DFT results

Compound & Space group & System & Theory & Remark & Result & measured \\
\hline
chalcopyrite cadmium germanium arsenide & - & - & r²SCAN+rVV10 & - & maximum eigenvalue of the hole effective-mass tensor 0.35 m_0; energy separation to the next band at the valence band maximum 0.24 eV; smallest vertical gap to the next band up among states near the conduction band edge 1.16 eV; minimum VB1–VB2 splitting over states near the VBM 0.15 eV; mean effective mass m* of the heavier charge carrier 0.17 m_0; electron vs. hole anisotropy contrast 2.3 & hole mass = 0.3 m_e (chalcopyrite, 300 K) \\
Ni$_{2}$TaSe$_{3}$ & P2$_{1}$/m & - & PBEsol+DMFT at 600 K with a fixed double counting, paramagnetic & - & DMFT gap in the paramagnetic phase 0.0 eV; m*/m$_{DFT}$ from DMFT 1.5; DMFT Sommerfeld coefficient per mole of formula units 13.7 mJ/(mol K²); maximum DMFT instantaneous local moment √⟨m_z²⟩ 1.04 Bohr magnetons; largest long-time local moment (z component, paramagnetic DMFT) 0.2 Bohr magnetons & - \\
CoCrO(PO$_{4}$) & Imma & - & r²SCAN+U & - & crystal density 4.22 g/cm3; ΔE vs. competing phases 29 meV/atom & - \\
Li$_{2}$CdSe$_{2}$ & R3m & - & r²SCAN+rVV10 & - & enthalpy of formation -1.12 eV per atom & - \\
SrSnN$_{2}$ & R$\bar{3}$m & - & DFT (r2SCAN) & - & crystal density 6.74 g/cm3; cohesive energy 4.07 eV per atom & - \\
MnCu$_{4}$Sn & F$\bar{4}$3m & - & DFT (r2SCAN) & - & crystal density 8.56 g/cm3; ΔE vs. competing phases 5 meV/atom; cohesive energy 3.72 eV per atom; density of states at the Fermi energy 0.15 per eV per atom & - \\
NbRu2Al & Fm-3m & - & PET-OMAD-S (machine-learned potential) & - & bulk modulus B 230 GPa & - \\
face-centered cubic lithium metal & - & biaxial ε$_{∥}$ = +1.2%, (110) plane & DFT (LDA) & - & V/N 18.9 Å^3/atom & unstrained Li (Fm-3m): volume = 21.35 Å³/atom (diffraction) \\
LiMgAs & P4/nmm & - & DFT (PBE) & doubtful: it includes the strain energy of another functional's geometry & enthalpy of formation -0.68 eV per atom & - \\
Li$_{4}$Re$_{4}$O$_{7}$SeF$_{16}$ & Pma2 & spin-restricted & r²SCAN+rVV10 & - & V/N 12.8 Å^3/atom & - \\
VNiB & Cmcm & - & DFT (r2SCAN) & - & enthalpy of formation -0.58 eV per atom & - \\
LiNbO3-type LiOsO3 & R3c & - & PET-OMAD-S (machine-learned potential) & - & stiffness matrix element C44 99.69 GPa; ν (Hill average) 0.287; longitudinal wave velocity of the polycrystalline aggregate 5.560 km/s; aggregate shear-wave velocity V$_{S}$ 3.039 km/s; Debye temperature derived from elastic moduli 473.9 K & - \\
KBa$_{3}$Bi$_{4}$O$_{12}$ & Im$\bar{3}$m & - & DFT (r2SCAN) & - & spectral bandwidth of optical hyperbolicity 0.00 eV; minimum plasma energy over polarizations 3.86 eV; plasmonic quality factor −ε$_{1}$/ε$_{2}$ at 633 nm 0.00; difference in %R between polarizations (λ = 633 nm) 0 points; plasma frequency anisotropy ω$_{p}$,mid/ω$_{p}$,max along the principal axes 1; average interband ε$_{2}$ from 800 to 2500 nm 0.9 & - \\
Sc$_{4}$In$_{3}$YN$_{8}$ & Pm & - & DFT (LDA) & doubtful: it includes the strain energy of another functional's geometry & enthalpy of formation -1.43 eV per atom & - \\
Mn$_{3}$Cr$_{2}$Si$_{3}$O$_{12}$ & Ia$\bar{3}$d & - & r²SCAN+U & - & theoretical band gap 3.28 eV & - \\
gallium bismuthide (GaBi) & P4/nmm & - & DFT (PBE) & - & enthalpy of formation 0.04 eV per atom & - \\
Rh3Te4 & C2/m & - & optB86b-vdW & - & V/N 22.0 Å^3/atom & - \\
LuScO$_{2}$Br$_{2}$ & P4mm & two-dimensional (2D) nanosheet, 2 monolayers & PBE+D3(BJ) & - & energy of cleavage 0.34 J/m2 & - \\
zinc blende ZnS & F$\bar{4}$3m & biaxial ε$_{∥}$ = +2%, (001) plane & DFT (PBE) & - & V/N 20.4 Å^3/atom & unstrained ZnS (F-43m): volume = 19.78 Å³/atom (diffraction) \\
Sr2VN3 & C2/c & - & r²SCAN+rVV10 & - & theoretical band gap 1.91 eV & - \\
CaFe$_{2}$Se$_{4}$ & I422 & - & r²SCAN linear response & - & magnon bandwidth from linear-response theory 199 meV; Weiss constant θ from linear-response J$_{ij}$ -1711 K; linear-response magnon speed 99.3 km/s; mean-field Néel temperature T_N from linear-response theory 1605 K & - \\
LiPdAgH3 & P3m1 & - & DFT (r2SCAN) & - & net spin moment 0.00 μ_B/atom & - \\
Co3Fe2GeO8 & R3m & - & r²SCAN+U & - & V/N 10.5 Å^3/atom & - \\
perovskite neodymium manganite & - & - & r²SCAN+U+rVV10 & 4f levels left out & theoretical band gap 0.00 eV & - \\